Calculated properties

orthorhombic TbMnO<sub>3</sub>
functional: r²SCAN+U, with HSE06's ε∞
static dielectric constant: 16.9
measured: static permittivity = 19.85 (single crystal, along c, 5 K, infrared reflectivity)

MnAl<sub>2</sub>Te<sub>4</sub> (space group I-42m)
functional: r²SCAN+rVV10 and PBEsol+U
static dielectric constant: 9.9

Cr3RhS6 (space group R-3)
functional: r²SCAN and HSE06
static dielectric constant: 15.3

Rb<sub>2</sub>PdH<sub>4</sub> (space group P4<sub>2</sub>/mnm)
functional: r²SCAN
static dielectric constant: 5.5